DFT results

## trigonal InGa₂P₂As in P3m1, no. 156
PET-OMat-S (machine-learned potential) results
bulk modulus: 63 GPa

## L10 FeNi in P4/mmm
DFT-r2SCAN results
bulk modulus: 196 GPa

## tetragonal K₂HgO₂ in I4/mmm, no. 139
PET-OMAD-S (machine-learned potential) results
bulk modulus: 31 GPa

## rhombohedral InAlO₃ in R3m, no. 160
MACE-MPA-0 (machine-learned potential) results
bulk modulus: 178 GPa

## rock salt zinc(II) oxide, under 3 GPa pressure
PET-OMAD-S (machine-learned potential) results
bulk modulus: 202 GPa
measured: ZnO (Fm-3m): bulk modulus 194 GPa (powder, 300 K, high-pressure X-ray diffraction)

## monoclinic Zr₂Ni₂H in Pm, no. 6
DFT-r2SCAN results
bulk modulus: 147 GPa

## rhombohedral nickel subselenide
DFT-PBEsol results
bulk modulus: 125 GPa

## Pb in Fm-3m
PET-OMAD-S (machine-learned potential) results
bulk modulus: 39 GPa
measured: bulk modulus 42 GPa (fcc (cF4), powder, 300 K, energy-dispersive XRD in diamond-anvil cell)

## monoclinic Pt₂IrSi in C2/m, no. 12, non-spin-polarized
DFT-r2SCAN results
bulk modulus: 252 GPa

## tetragonal PdPt₈Pb in I4/mmm, no. 139
DFT-r2SCAN results
bulk modulus: 221 GPa

## tetragonal La₂In₃ in P4/mbm, no. 127
DFT-r2SCAN results
bulk modulus: 54 GPa

## trigonal W₂NbCN₂ in P3m1, no. 156
DFT-PBEsol results
bulk modulus: 375 GPa

## tetragonal Ag₂CuSn in I-4m2, no. 119
PET-MAD-S 1.6 (machine-learned potential) results
remark: doubtful: it relaxed to a cell whose proportions differ from the given one's by over 8%
bulk modulus: 92 GPa

## orthorhombic CsRbAuF in Cmcm, no. 63
r2SCAN+rVV10 results
bulk modulus: 19 GPa

## monoclinic Na₂GeS₃ in Cc, no. 9
r2SCAN+rVV10 results
bulk modulus: 25 GPa

## β′-ZnCu
MACE-MPA-0 (machine-learned potential) results
bulk modulus: 112 GPa
measured: bulk modulus 116.2 GPa (from measured elastic constants)